First-principles data

At the DFT (r2SCAN) level, CdZrO3 (R3c) shows a bulk modulus of 177 GPa.
At the DFT (PBEsol) level, zinc-blende AlP (F-43m) (-3% biaxial strain in the (001) plane) shows a bulk modulus of 98 GPa. In experiments on unstrained AlP (F-43m), the bulk modulus is 95 GPa.
At the DFT (PBEsol) level, Al3PSb2 (Imm2, orthorhombic) shows a bulk modulus of 62 GPa.
At the DFT (PBEsol) level, rock salt scandium monobismuthide (Fm-3m, cubic) shows a bulk modulus of 65 GPa.
According to DFT (r2SCAN), VWSi4 (P4/mmm, tetragonal) has a bulk modulus of 210 GPa.
According to PET-MAD-S 1.6 (machine-learned potential), WRu2In (Fm-3m, cubic) (remark: doubtful: the cell is unstable against strain in DFT) has a bulk modulus of 229 GPa.
At the PET-OMAD-S (machine-learned potential) level, LaAgPb2 (P4/nmm, tetragonal) shows a bulk modulus of 51 GPa.
At the DFT (PBEsol) level, cubic BAs (F-43m) shows a bulk modulus of 141 GPa. Measurements on BAs (F-43m) find a bulk modulus of 148 GPa (zinc blende).
At the DFT (PBEsol) level, hexagonal indium mononitride (at 4.5 GPa) shows a bulk modulus of 156 GPa. In experiments on InN (wurtzite, P63mc) at ambient pressure, the bulk modulus is 144 GPa (X-ray diffraction).
At the DFT (PBE) level, diamond (carbon) (at 9 GPa) shows a bulk modulus of 466 GPa. Measurements on C (diamond, Fd-3m) at ambient pressure find a bulk modulus of 443 GPa.
According to PET-OMAD-S (machine-learned potential), ordered KBr0.5Cl0.5 (P4/mmm, tetragonal) has a bulk modulus of 16 GPa.
According to DFT (PBEsol), antifluorite dilithium selenide (+1.6% uniaxial strain along [001]) has a bulk modulus of 34 GPa.